crystal; space group; case; functional; volume [Å³/atom]; observed
Pb5Bi17O23(PO4)5; Cm; -; r²SCAN; 16; volume 15.43 Å³/atom (diffraction)
Li3N; P6_3/mmc; -; HSE06+D3; 8; Li3N (P6/mmm): volume 11.36 Å³/atom (diffraction)
HfZrTi2As2; I4mm; -; MACE-MPA-0 (machine-learned potential); 17; -
Al6AsP5; Cm; -1% uniaxial strain along [001]; PBEsol; 21; -
Ni5Rh5Ir2; C2/m; -; r²SCAN; 13; -
LaY2Mg5; I4/mmm; -; r²SCAN; 27; -
ZrZnGe; Pnma; -; r²SCAN; 17; -
Y5Sn3; P63/mcm; -; r2SCAN+D4; 28; volume 28.03 Å³/atom (diffraction)